At the DFT-HSE06 level, Bi2TeSe2 [Pnma, no. 62] shows a calculated Eg of 1.26 eV. When Bi2TeSe2 (alloy, R-3m) is measured, the band gap is 0.25 eV (ARPES at 10-80 K).
According to DD-r²SCANH, LiBO2 [Pca21, no. 29] has a calculated Eg of 12.20 eV. Measurements on LiBO2 (P21/c) find an optical gap of 7.56 eV (vacuum-UV transmission cutoff).
According to DFT-PBEsol, wurtzite AlN [P63mc] (+2.4% biaxial strain in the (0001) plane) has a calculated Eg of 3.58 eV. As measured, unstrained AlN (P63mc) has a band gap of 6.23 eV (300 K).
At the r²SCAN+D4 level, the CuAgLi4Sb2 (11-20) surface [R3m, no. 160] (d_slab = 4.6 Å) shows a calculated Eg of 0.56 eV.
At the r²SCAN+rVV10 level, Ba3GeO [Pm-3m, no. 221] shows a calculated Eg of 0.00 eV. In experiments on Ba3GeO (orthorhombic inverse perovskite, Pnma), the band gap is 0.58 eV (ceramic, 300 K, diffuse reflectance).
According to BLYP, AlRu2Ti [P4/mmm, no. 123] has a calculated Eg of 0.00 eV.
At the DFT-HSE06 level, AlSbO4 [P3221, no. 154] shows a calculated Eg of 4.42 eV.
At the DFT-HSE06 level, AlCd4PS4 [I-4, no. 82] shows a calculated Eg of 2.13 eV.
According to DFT-r2SCAN, LiCoSi4 [I4/mcm] has a calculated Eg of 0.00 eV.
According to DFT-PBEsol, SnAg3 [P-3m1, no. 164] has a calculated Eg of 0.00 eV. As measured, SnAg3 (Pmmn) has a band gap of 0 eV (a metal, no gap).
According to DFT-HSE06, Sc3Li3Te2O12 [R3, no. 146] has a calculated Eg of 4.99 eV.
According to DFT-r2SCAN, CoRa4O5 [P4/nmm, no. 129] has a calculated Eg of 0.77 eV.
According to DFT-HSE06, ZnMg3O4 [I4/mmm, no. 139] has a calculated Eg of 4.40 eV.
At the GW (G0W0@PBE) level, zinc-blende SiC (uniaxial strain ∥ [001]: -1%) shows a calculated Eg of 2.09 eV. Experiment gives unstrained SiC (β (cubic, diamond-type), F-43m) a band gap of 2.2 eV.
At the DD-r²SCANH level, elpasolite AlLiK2F6 shows a calculated Eg of 14.26 eV.
At the HSE06+D3 level, InTeI [Pnnm, no. 58] shows a calculated Eg of 2.10 eV.
According to DFT-PBEsol, body-centered cubic K (at 1 GPa) has a calculated Eg of 0.00 eV. Experimentally, K (Im-3m) at ambient pressure has a band gap of 0 eV (a metal, no gap).
According to DFT-PBE, ZnO (biaxial ε∥ = -1.6%, (0001) plane) has a calculated Eg of 0.71 eV. Experiment gives unstrained ZnO (P63mc) a band gap of 3.3 eV (298 K).
At the PBE+D3 level, CaGaSiH [P3m1] (on the lattice of CaGaGeH) shows a calculated Eg of 0.18 eV.
According to rSCAN, RbKF2 [P4/mmm] has a calculated Eg of 6.40 eV.
At the DFT-PBEsol level, Zn3MgO4 [Amm2, no. 38] (uniaxial strain ∥ [001]: +1.5%) shows a calculated Eg of 1.14 eV. Experimentally, Mg0.25Zn0.75O (alloy, wurtzite, P63mc) has a band gap of 3.8 eV (film, 300 K, optical absorption).
According to DFT-r2SCAN, RbLiSiF6 [P312] has a calculated Eg of 7.99 eV.
According to DFT-HSE06, AgBa2Sb [Fm-3m, no. 225] has a calculated Eg of 0.48 eV.
At the DFT-r2SCAN level, TiAg [P4/mmm] shows a calculated Eg of 0.00 eV.